crystal, space group, system, functional, remark, result, experimental value
NbTi5C6, C2/m, (1 3 1)-oriented surface, r²SCAN, -, surface energy σ 1.68 J/m2, -
Sr2TaNbF14, Pm, +0.75% biaxial strain in the (001) plane, HSE06+BSE, -, Eb^exc of the direct-exciton ground state 3.073 eV; excitation energy of the lowest-lying bright excitonic state 5.541 eV; index of refraction n at a wavelength of 589 nm accounting for electron-hole attraction 1.628, -
LaScCu2O4, P-3m1, -, SCAN, -, V/N 15.5 Å3/atom, -
Sn4Ag2Ba3, C2/m, -, r²SCAN, -, 5p-projected electron count per Ba site in the occupied bands 6.0; occupied Ba 5p band center relative to the Fermi level -13.85 eV; 4d-projected electron count per Ag site in the occupied bands 9.8; occupied Ag 4d band center relative to the Fermi level -4.81 eV; 5s-projected electron count per Sn site in the occupied bands 1.6; occupied Sn 5s band center relative to the Fermi level -7.15 eV, -
GaNi4Ge, Pmc21, -, r²SCAN, -, mean Bader charge on nickel atoms -0.13 e; mean Bader charge on gallium atoms 0.38 e; mean Bader charge on germanium atoms 0.15 e, -
CrO5P, P-1, -, r²SCAN+U+rVV10 shifted to the HSE06 gap, -, calculated blueshift of the absorption onset from the bandgap 0.13 eV; direct absorption onset at α = 10 μm⁻¹ 1.94 eV; photovoltaic efficiency limit of a 0.5 μm film from direct optical transitions 22.2 %, -
Ga4Pd3Y2, Cmce, -, r²SCAN, -, Y 4d partial density of states at the Fermi level per eV per Y atom 0.79; Pd 4d partial density of states at the Fermi level per eV per Pd atom 0.22; Ga 4s partial density of states at the Fermi level per eV per Ga atom 0.042; Ga 4p partial density of states at the Fermi level per eV per Ga atom 0.41, -
NbO, Pm-3m, -, BEEF-vdW, -, D(E) averaged from about 0.4 eV below to about 0.4 eV above EF 0.409 states/eV per atom, -
CrSbS3, Pnma, -, GGA-PBEsol, -, maximum local spin moment 2.712 μ_B, "ordered moment 2.37 μB (for Cr, neutron powder diffraction)"
Mn2Ca9N8, Cm, -, r²SCAN, -, K/G 1.64; vl 6.10 km s⁻¹; shear-wave speed cs 3.54 km s⁻¹; Debye velocity 3.93 km s⁻¹; Debye temperature 455 K; glass limit of κ_lat 1.1 W/mK, -
ZnIr4Ti5, P4/mmm, -, r²SCAN, elastically unstable, mass density 11.9 g/cm3, -
Y8Ir, P-62m, -, r²SCAN, -, unscreened plasma frequency 1.66 eV; square root of the mean-square Fermi velocity 1.95 ×10⁵ m/s; product of resistivity and mean free path 39.0 ×10⁻¹⁶ Ω m²; lowest plasma frequency ωp 1.01 eV; max. plasma freq. 2.49 eV; electrical resistivity times electron mean free path (ρ·λ) for transport along the best axis 18.3 ×10⁻¹⁶ Ω m², -
Al2Y2SrGe2Te3, R3m, (0001)-oriented surface, r²SCAN+rVV10, -, surface energy σ 0.15 J/m2, -
AlW2Si3, P4mm, -, r²SCAN, -, DOS(EF) (with SOC) 0.32 per eV per atom; atomization energy per atom with SOC 5.71 eV per atom, -
RuNi2Ti, P4/mmm, -, r²SCAN, -, unscreened Drude plasma frequency ħω_p 4.54 eV; unscreened plasma energy (minimum over polarisation directions) 4.38 eV; lowest plasmon energy ħω_pl 11.85 eV; solar-weighted absorptance of an optically thick sample 36 %; luminous transmittance of a 10 nm thick film 9 %; hyperbolic window width 0.00 eV, -
SnKAsS5, Pbam, -, r²SCAN+rVV10, -, effective electron mass in the c direction 1.2 mₑ; electron effective mass along [100] 2.2 mₑ; electron effective mass me* along the b direction 5.3 mₑ, -
B-type Tm2Si2O7, -, -, r²SCAN, -, effective mass of electrons 0.52 mₑ, -
kieserite-type MnSeO4·H2O, -, -, r²SCAN+U, -, maximum spin moment within an atomic sphere 4.22 μ_B; energy by which the best altermagnetic configuration is favored over the best non-altermagnetic one -3.3 meV per magnetic atom, -
Pt2CsSe3, R-3m, -, HSE06 + SOC, -, S_undoped(900 K) with DOS scattering -876 uV/K, -
FeMnTa6, I4/mmm, -, r²SCAN, -, unscreened plasma frequency 4.56 eV; square root of the mean-square Fermi velocity 4.95 ×10⁵ m/s; product of resistivity and mean free path 12.7 ×10⁻¹⁶ Ω m²; lowest plasma frequency ωp 3.13 eV; max. plasma freq. 5.13 eV; electrical resistivity times electron mean free path (ρ·λ) for transport along the best axis 10.2 ×10⁻¹⁶ Ω m², -
MgBe2S3, Cc, Mg vacancy, r²SCAN with HSE06 band edges, further charges may be stable, "ZPL position for electron capture by a center of charge -1 2.02 eV; Franck-Condon shift dFC for capture of an electron by a center of charge -1 0.46 eV; average phonon energy for electron capture in charge state -1 56 meV; Huang–Rhys factor (lower bound) for electron capture in the -1 charge state 8.2; classical energy barrier to non-radiative electron capture by the defect in charge state -1 1.35 eV; Eem (radiative e⁻ capture, initial charge -1) 1.57 eV", -
CeCrB2O6, R-3, -, r²SCAN+U, -, specific heat cv at 298 K 0.509 J g⁻¹ K⁻¹, -
PtRb2I4Br2, I4/mmm, -, r²SCAN+rVV10, -, nearest-neighbour bond length d(Pt–Br) 2.49 angstrom; nearest-neighbour bond length d(Pt–I) 2.68 angstrom; nearest-neighbour bond length d(Rb–I) 3.85 angstrom, -
β-Si3N4, P63/m, magnesium on the silicon site paired with titanium on the silicon site, HSE, the host may rearrange around Mg_Si–Ti_Si(+1), "complex binding energy (Fermi energy at the valence band edge, positive = bound) 0.79 eV", -
D019 GaFe3, -, +2% strain applied along the [0001] axis, TASK, -, calculated Eg 0.00 eV, -
PuTh2Na3N6, C2/m, -, r²SCAN shifted to the HSE06 gap, -, calculated blueshift of the absorption onset from the bandgap 0.43 eV; direct absorption onset at α = 10 μm⁻¹ 2.30 eV; optical absorption coefficient for vertical transitions at a wavelength of 589 nm 5.4 per μm; photovoltaic efficiency limit of a 0.5 μm film from direct optical transitions 18.0 %, -
PtPdNa4H4, P4/mmm, -, r²SCAN, -, plasmonic figure of merit −ε′/ε″ at 633 nm 0.56; solar-weighted absorptance of an optically thick sample 60 %; luminous transmittance of a 10 nm thick film 61 %; hyperbolic window width 0.14 eV; average imaginary part of the interband relative permittivity (800–2500 nm) 13, -
monoclinic brownmillerite Co2Ca2O5, P2/c, -, r²SCAN+U, -, density of states effective mass for electrons 4.5 mₑ; effective density of states in the conduction band at room temperature 2.4e+20 cm⁻³; energy distance to the next-lowest conduction band with the same spin orientation 0.00 eV; E_CBM(opposite spin) − E_CBM 0.19 eV; hole mass 0.61 mₑ; density-of-states mass md* for holes 0.71 mₑ, -
Zn2Cu5Ni2, Cm, -, r²SCAN, -, hyperbolic window width 0.00 eV; average imaginary part of the interband relative permittivity (800–2500 nm) 28, -
CuFrCl2, Cmcm, -, r²SCAN+rVV10, -, distance to the convex hull 31 meV atom⁻¹; mass density 5.48 g/cm3; SOC-corrected formation energy -1.447 eV per atom, -
SnSb2Te4, R-3m, -2.4% biaxial strain parallel to (0001), r²SCAN+rVV10, -, lowest optical-branch frequency at the BZ center (negative for an imaginary mode) 33.95 cm-1, -
Rb2Cs2TeSe, Imma, -, r²SCAN+D3(BJ), doubtful: it includes the strain energy of another functional's geometry, formation enthalpy -1.25 eV per atom, -